Formula	Symmetry	Functional	Remark	Result	measured
Cu3Nb2O8	P-1	HSE06	without scattering by spins	aa component of the lattice thermal conductivity tensor at 300 K (phonon Boltzmann equation, DFT-HSE06) 7.97 W/m·K; HSE06 phonon thermal conductivity in the b direction at 300 K from Boltzmann transport theory 7.66 W/m·K; lattice thermal conductivity along the c axis at 300 K (BTE, HSE06) 4.83 W/m·K; orientation-averaged phonon thermal conductivity at 300 K excluding phonon-isotope scattering (BTE with the HSE06 hybrid functional) 6.62 W/m·K; phonon thermal conductivity in the direction of highest conductivity at 300 K from HSE06 Boltzmann transport calculations 8.96 W/m·K	thermal conductivity = 6.1 W/(m K) (polycrystal, 95% dense, 295 K, xenon flash)
CoAuZn5	P4/mmm	r2SCAN	-	bulk modulus 107 GPa	-
IrAsS	Pmn2_1	r2SCAN	-	elastic modulus c44 126 GPa; elastic modulus c55 75.3 GPa; elastic modulus c66 132 GPa	-
Na2CePa2Se6	C2/m	HSE06	-	calculated spin-resolved band gap (one channel) 3.09 eV	-